First-principles data

| crystal | symmetry | case | expt. | method | remark | result |
|---|---|---|---|---|---|---|
| Mg4ZnSSe4 | P1 | -1% uniaxial strain along [001] | - | r²SCAN | - | hole mass (harmonic mean over directions) 0.654 m_e; energy relative to the unstrained cell 0.444 meV/atom; uniaxial stress, positive in tension -0.550 GPa |
| AlGdZn | No. 194 | - | - | r²SCAN | - | states at the Fermi level per eV per atom of its element (Gd 5d) 0.73; states at the Fermi level per eV per atom of its element (Gd 4f) 0.026; states at the Fermi level per eV per atom of its element (Zn 3d) 0.014; states at the Fermi level per eV per atom of its element (Al 3p) 0.37 |
| GaPt<sub>2</sub>SbZr<sub>2</sub> | No. 122 | - | - | r²SCAN | - | shear modulus 65.0 GPa; Young's modulus 170 GPa; Poisson ratio 0.31; density 10.2 g/cm³; hydrostatic bulk modulus 146 GPa; universal anisotropy index 0.14 |
| RbAg2CuS2 | I4/mmm | - | - | r²SCAN | - | volume 24.2 Å³ per atom |
| FeNiPt | No. 9 | - | - | r²SCAN | - | site moments (Fe) 3.25 μB; site moments (Ni) 0.74 μB; site moments (Pt) 0.36 μB |
| cubic IrP<sub>3</sub>(110) covered by cubic Ge(110), coincidence cell 2 | - | - | - | r2SCAN+rVV10 | - | work of separation 2.23 J/m²; shortest distance across 2.34 Å; interface dipole 0.125 eV |
| NdYSeS2 | Pnma | - | - | HSE06+D3 | 4f moments left out | magnetic moment 0.00 μB per atom |
| C<sub>5</sub>Ti<sub>4</sub>Zr | No. 87 | - | - | LDA | doubtful: it includes the strain energy of another functional's geometry | formation energy -0.85 eV per atom |
| NbPt<sub>7</sub> | No. 12 | - | - | r²SCAN | - | nearest neighbours (Nb–Pt) 2.74 Å; nearest neighbours (Pt–Pt) 2.75 Å |
| GaGeSe | No. 166 | - | - | r2SCAN+rVV10 | - | layer strain when freed 0.0 %; layer spacing in the crystal 11.16 Å; shortest contact between layers 3.95 Å |
| GeNiTa | No. 62 | (210) slab, top layer Ge, then Ta | - | r²SCAN | - | surface energy 1.97 J/m² |
| Gd<sub>4</sub>O<sub>12</sub>Zr<sub>3</sub> | No. 2 | - | - | r2SCAN shifted to the HSE06 gap | - | onset of direct absorption at 1 per μm 5.92 eV; theoretical onset above band gap 0.17 eV; onset of direct absorption at 10 per μm 6.25 eV; direct absorption at 589 nm 0.00 per μm; efficiency of an ideal solar cell 0.5 μm thick by direct absorption 0.0 % |
| As<sub>3</sub>HSr<sub>5</sub> | No. 193 | - | volume = 27.93 Å³/atom (diffraction) | r2SCAN+rVV10 | - | volume 27.1 Å³ per atom |
| CGd<sub>2</sub>N<sub>2</sub>O<sub>2</sub> | No. 164 | +1.5% biaxial strain in the (0001) plane, other dimensions held | - | r²SCAN | - | magnetic moment 2.00 μB per atom |
| Ac<sub>2</sub>CaSi<sub>2</sub> | No. 127 | - | - | r²SCAN | - | mean Bader charge (Ca) 1.25 e; mean Bader charge (Ac) 1.25 e; mean Bader charge (Si) -1.72 e |
| Ca<sub>3</sub>Pb | No. 221 | - | - | r2SCAN with spin–orbit coupling | The undoped crystal's own electrons and holes change the coefficient by 10 μV/K or more up to 10²⁰ per cm³ at 300 K, up to 10²¹ at 600 K and up to 10²¹ at 900 K, and the second set's often at heavier doping and lower temperature too. Those values, of which some even have their sign reversed, hang on the overlap, and on giving electrons and holes the same relaxation time. r2SCAN can close a real gap. HSE06 gives these bands no gap | undoped conductivity over relaxation time (300 K) 20 ×10¹⁸ per Ω m s; undoped conductivity over relaxation time (600 K) 23 ×10¹⁸ per Ω m s; undoped conductivity over relaxation time (900 K) 29 ×10¹⁸ per Ω m s |
| Cu<sub>3</sub>O<sub>5</sub>Sn<sub>2</sub> | No. 1 | - | - | r2SCAN+rVV10 | - | formation energy -1.10 eV per atom |
| Be<sub>2</sub>In<sub>2</sub>O<sub>7</sub>Si<sub>2</sub> | No. 7 | - | - | r²SCAN | - | volume 14.8 Å³ per atom |
| AlO<sub>3</sub>Ru | No. 18 | - | - | r²SCAN | - | formation energy -2.03 eV per atom |
| Cu<sub>3</sub>Y<sub>2</sub>Zn | No. 8 | - | - | r²SCAN | - | absorption of a small sphere in water (400 to 700 nm) 26 μm²/μm³; absorption of a small sphere in water (700 to 1350 nm) 4.0 μm²/μm³ |
| MnMo<sub>2</sub>S<sub>2</sub>Se<sub>4</sub> | No. 9 | - | - | r2SCAN+rVV10 | - | shear modulus 31.0 GPa; Young's modulus 76.0 GPa; Poisson ratio 0.23; density 5.88 g/cm³; hydrostatic bulk modulus 36.3 GPa; universal anisotropy index 4.0 |
| BCuInIr<sub>2</sub> | No. 123 | - | - | r²SCAN | - | volume 13.8 Å³ per atom |
| TaPd2Pt | I4/mmm | - | - | r²SCAN | - | permittivity at 633 nm (ε1) 21; permittivity at 633 nm (ε2) 23 |
| CoGaMnTa | No. 216 | - | - | MACE-MPA-0 (machine-learned potential) | - | volume 13.3 Å³ per atom |